DFT results

Measurements on Zr (P63/mmc) at ambient pressure find a Young's modulus of 94 GPa (commercially pure), a C11 of 144 GPa and a C12 of 74 GPa (experimental value quoted from Landolt-Börnstein). Measurements on Zr (hcp, P63/mmc) at ambient pressure find a shear modulus of 35 GPa.
Q: What does PBEsol give for alpha-zirconium [P6_3/mmc, no. 194] (pressurized to 4.5 GPa)?
A: The density of states within about 0.2 eV of the Fermi level is 1.011 states/eV per atom, the mean Fermi velocity is 3.502 10⁵ m/s, the shear modulus (Hill average) is 28.74 GPa, the Young's modulus (Hill average) is 79.46 GPa, the elastic constant C11 is 152.4 GPa and the elastic constant C12 is 86.10 GPa.

In the lab, ZrO2 (phase not stated) shows a formation enthalpy of -1100.6 kJ/mol (298 K).
Task: estimate the LDA result for zirconium(IV) oxide [P4_2/nmc, no. 137].
Answer: formation energy -3.8 eV per atom

Task: estimate the r2SCAN result for TlCuPSe3 [P21/c].
Answer: energy given off on taking up O2 5.62 eV per molecule and mass that the first step takes up as O2 9.0 %

Q: What does HSE06 give for Rb2HgSnTe4 [I-42m, no. 121]?
A: The calculated least direct gap is 1.58 eV and the calculated band gap with spin-orbit coupling is 0.99 eV.

Q: What does r2SCAN+rVV10, against HSE06's band edges give for the H_i defect in BaLuInO4 [Pnma, no. 62]?
A: The interstitial hydrogen's donor level below the conduction-band bottom is 0.59 eV, the defect's acceptor level, above the valence-band top is 3.81 eV and the defect's deepest level, from the nearer band edge is 0.59 eV.

Task: estimate the r2SCAN result for W4Al2CN [P-3m1, no. 164].
Answer: formation energy 0.0 eV per atom

Task: estimate the LDA result for antiperovskite Sr3NSb [Pm-3m, no. 221] (under biaxial strain of +1.6% in the (111) plane).
Answer: volume 27 Å³ per atom

Task: estimate the LDA result for AlGa3N2P2 [P3m1, no. 156] (under biaxial strain of +2.4% in the (0001) plane) (remark: doubtful: it includes the strain energy of another functional's geometry).
Answer: energy relative to the unstrained cell 20.17 meV/atom